Simulation summary

crystal; space group; system; method; volume [Å³ per atom]; experimental value
D022 VPt3; I4/mmm; -; MACE-MPA-0 (machine-learned potential); 15; volume = 14.58 Å³/atom (diffraction)
BiAlO4; Cmmm; -; r2SCAN meta-GGA; 11; -
lead orthogermanate (Pb2GeO4); I4/mmm; -; MACE-MPA-0 (machine-learned potential); 14; -
ZnIrCo; I4mm; -; r2SCAN meta-GGA; 13; -
ZnFeMn2NbZr; C2/m; -; r2SCAN meta-GGA; 15; -
TiMnRhSn; F-43m; -; MACE-MPA-0 (machine-learned potential); 15; -
Ga8Fe4Ca; I4/mmm; -; r2SCAN meta-GGA; 15; -
AgAu2Sc3O6; C2/m; -; r2SCAN meta-GGA; 14; -
La2Mo2C3; P21/c; -; r2SCAN meta-GGA; 16; -
Ni5Ag3In4; P3m1; +3% uniaxial strain along [11-20]; MACE-MPA-0 (machine-learned potential); 16; -
InNaSiS4; Cmcm; -; r2SCAN meta-GGA; 24; -
Cr2SrBaO8; R-3; -; r2SCAN meta-GGA; 15; -
Mg2Hg2Se3Te; R3m; -; HSE06 hybrid DFT; 30; -
Sr6Ge2N; P21/c; -; r2SCAN meta-GGA; 32; -
SnSeS; P-3m1; 4 + 4 superlattice; rVV10; 25; -
Cu2YSi; P63/mmc; -; PET-MAD-S 1.6 (machine-learned potential); 16; -